DFT results

CuScOSe (P4/nmm)
functional: DFT-HSE06
calculated band gap: 2.29 eV

KCu7Mn4Ge4Se16 (P1)
functional: DFT-HSE06
magnetic moment: 0.00 μB/atom

amorphous HfAl2O5, Bi on Al's site, mean over sites
functional: DFT-HSE06
remark: this method missed its lab check; a learned potential made the glass; only 1 of 6 sites gave a value
vertical level above valence band (charge 0 to -1): 5.17 eV
vertical level below conduction band (charge 0 to -1): 0.56 eV

MgRh6Pt (C2/m), at 5 GPa
functional: DFT-r2SCAN
density of states within about 0.2 eV of the Fermi level: 1.079 states/eV per atom

K4Sc2In2PO7 (P1), middle pair
functional: HSE12s
remark: doubtful: it includes the strain energy of another functional's geometry
interaction energy of the pair (negative for attraction): -2.729 eV

SiO2 (I-42d)
functional: GW (G0W0@r2SCAN)
calculated band gap: 9.80 eV
measured: SiO2 (phase not stated): band gap = 9.0 eV (300 K)

CaMo3P (P4/nmm)
functional: DFT-r2SCAN
formation energy: -0.38 eV/atom

LaZn4 (Cmcm)
functional: SOGGA
formation energy: -0.30 eV/atom
measured: formation enthalpy = -162 kJ/mol (at 298 K, by solution calorimetry in tin)

CrRh3O6 (P21/c)
functional: r2SCAN+U
largest atomic moment: 2.42 μB
lead of parallel spins over the best other order: -2 meV per magnetic atom

V5O12 (P1)
functional: r2SCAN+U
hole mass (at 15° from [101]): 2.3 m_e
hole mass (at 29° from [1−1−1]): 3.2 m_e
hole mass (at 19° from [110]): 15 m_e

CsDySiS4 (P2_12_12_1)
functional: r2SCAN+rVV10 and r2SCAN
electron Frohlich coupling: 4.33
electron polaron binding: 113 meV
mean longitudinal polar phonon: 25 meV

Nd3TaO7 (C222_1), at 300 K
functional: DFT-r2SCAN
lattice thermal conductivity within one 100 nm grain (a): 1.6 W/(m K)
lattice thermal conductivity within one 100 nm grain (b): 1.9 W/(m K)
lattice thermal conductivity within one 100 nm grain (c): 2.9 W/(m K)